Computed values

Q: What does r2SCAN give for Y3Rh7Cu2 (space group R-3m)?
A: The nearest neighbours (Rh–Cu) is 2.56 Å, the nearest neighbours (Rh–Rh) is 2.60 Å, the nearest neighbours (Y–Rh) is 3.01 Å and the nearest neighbours (Y–Cu) is 3.03 Å.

Task: estimate the r2SCAN result for Rh2TiIn (space group I4/mmm, tetragonal).
Answer: nearest neighbours (Rh–In) 2.73 Å and nearest neighbours (Rh–Ti) 2.73 Å

Task: estimate the r2SCAN result for YAuPb (space group F-43m, cubic).
Answer: permittivity at 633 nm (ε1) 10 and permittivity at 633 nm (ε2) 32

Q: What does r2SCAN give for Ti2WZn (space group P4/mmm, tetragonal)?
A: The mean Bader charge (Ti) is 1.16 e, the mean Bader charge (W) is -1.40 e and the mean Bader charge (Zn) is -0.92 e.

Task: estimate the r2SCAN+rVV10 result for La3As2S (space group Immm, orthorhombic).
Answer: interband ε2 (3 eV) 5.6 and interband ε2 (5 eV) 7.8

Q: What does r2SCAN + spin-orbit coupling give for conduction electrons in MgCd2O3 (space group Cmc2_1, orthorhombic)?
A: The Seebeck coefficient at 600 K (doping 1e+18 per cm³) is -400 μV/K, the Seebeck coefficient at 600 K (doping 1e+19 per cm³) is -211 μV/K and the Seebeck coefficient at 600 K (doping 1e+20 per cm³) is -72 μV/K.

Task: estimate the r2SCAN+U result for a (011) slab of Rb2VO(P2O7) (space group P2_12_12_1, orthorhombic) (terminated by O (out of 3 O), with 2 O (out of 3 O) and RbO beneath, from the bulk band edges).
Answer: surface electron affinity 3.15 eV

Task: estimate the r2SCAN result for Y2Ni3AgSn4 (space group P-4m2).
Answer: elastic constant (C11) 155 GPa, elastic constant (C12) 60.1 GPa, elastic constant (C13) 89.6 GPa, elastic constant (C33) 139 GPa and elastic constant (C66) 34.8 GPa

Task: estimate the r2SCAN result for double perovskite Sr2LaBiO6 (at 300 K).
Answer: frequency below which heat is carried (50%) 44 cm-1 and frequency below which heat is carried (90%) 154 cm-1

Q: What does r2SCAN shifted to the HSE06 gap give for LaAgOTe (space group P4/nmm, tetragonal)?
A: The theoretical onset above band gap is 0.07 eV, the onset of direct absorption at 10 per μm is 2.97 eV, the direct absorption at 589 nm is 0.00 per μm and the efficiency of an ideal solar cell 0.5 μm thick by direct absorption is 12.6 %.

Q: What does LAK give for YSc2In2N5 (space group R3m, rhombohedral)?
A: The mean electron mass is 0.61 electron masses.

Q: What does PBEsol give for Be at the Cd position in wurtzite CdTe (1 in 18)?
A: The theoretical widest gap near the Fermi level is 0.780 eV and the theoretical gap between filled and empty levels is 0.780 eV.
In experiments on CdTe (P63mc), the band gap is 1.47 eV (film, UV-Vis absorption).

Q: What does r2SCAN+rVV10 with HSE06 band edges give for an Im-3m K(100) contact to Fm-3m K2O(111) (remark: this method failed a lab check: a barrier's change between two metals on one substrate)?
A: The electron barrier is 0.790 eV and the hole barrier is 2.43 eV.

Q: What does r2SCAN+rVV10 give for C12H28Cl2CuN4O10 (space group P-1)?
A: The electrons per atom (filled shells, C 2p) is 2.8, the band centre from the valence band top (filled shells, C 2p) is -5.33 eV, the electrons per atom (filled shells, O 2p) is 4.7, the band centre from the valence band top (filled shells, O 2p) is -4.42 eV, the electrons per atom (filled shells, Cl 3p) is 1.4 and the band centre from the valence band top (filled shells, Cl 3p) is -9.05 eV.

Task: estimate the PBEsol result for Bi at the Cu position (4-fold site) in alpha-Cu3V2O8 (space group P-1, triclinic) (1 in 6).
Answer: substitution energy -1.26 eV

Q: What does anisotropic Eliashberg theory in r2SCAN give for Sc2Ni2Zn (space group Immm, orthorhombic)?
A: The superconducting temperature by anisotropic Eliashberg theory in r2SCAN, with any correction for spin-orbit coupling is 0.0 K.

Task: estimate the r2SCAN result for Pd2Se3 (space group R-3c, rhombohedral).
Answer: mean Bader charge (Pd) 0.28 e and mean Bader charge (Se) -0.19 e

Task: estimate the r2SCAN+rVV10 result for RbHgPuTe3 (space group P2_1/m, monoclinic).
Answer: field gradient Vzz (Rb) 1.72 ×10²¹ V/m², field gradient's asymmetry (Rb) 0.06, quadrupole coupling size (Rb) 5.55 MHz and highest NQR line (Rb) 2.77 MHz

Q: What does r2SCAN+rVV10 give for Ni5SnTe2 (space group I4/mmm, tetragonal)?
A: The absorption of a small sphere in water (400 to 700 nm) is 26 μm²/μm³ and the absorption of a small sphere in water (700 to 1350 nm) is 4.0 μm²/μm³.

Q: What does PBEsol give for MgPbSnS3 (space group P3m1)?
A: The bulk modulus is 65 GPa.

Q: What does r2SCAN+rVV10 give for a Pmmn Cu3Sn(100)/P6_3/mmc Zr(0001) stack?
A: The work of separation is 3.44 J/m², the shortest distance across is 2.72 Å and the contact potential is 0.33 eV.

Task: estimate the r2SCAN result for PrNi2In (space group Pmma, orthorhombic).
Answer: states at the Fermi level per eV per atom of its element (Pr 5d) 0.60, states at the Fermi level per eV per atom of its element (Ni 3d) 0.49, states at the Fermi level per eV per atom of its element (In 5s) 0.036 and states at the Fermi level per eV per atom of its element (In 5p) 0.33

Q: What does r2SCAN+rVV10 give for BaCuSn2Se4 (space group Cmcm, orthorhombic)?
A: The volume is 26.2 Å³ per atom.

Task: estimate the r2SCAN result for Zr2Sn3 (space group C2/m).
Answer: field gradient Vzz (Zr) -4.73 ×10²¹ V/m², field gradient's asymmetry (Zr) 0.31, quadrupole coupling size (Zr) 20.1 MHz and highest NQR line (Zr) 5.93 MHz